Simulation summary

In the lab, BaSe (Fm-3m) shows a volume of 35.94 Å³/atom (diffraction) and a formation enthalpy of -89 kcal/mol (298.15 K). With DFT-PBEsol, we obtain for BaSe (space group No. 221) (compare: structure) a volume calculated with the PBEsol functional of 29.93 A^3/atom and an E_form at the PBEsol level of -1.927 eV/atom.
With DFT-PBEsol, we obtain for SnAlNi6 (space group No. 123) (compare: elements) a volume calculated with the PBEsol functional of 11.67 A^3/atom, an E_form at the PBEsol level of -0.320 eV/atom and a maximum local magnetic moment (PBEsol) of 0.23 Bohr magnetons.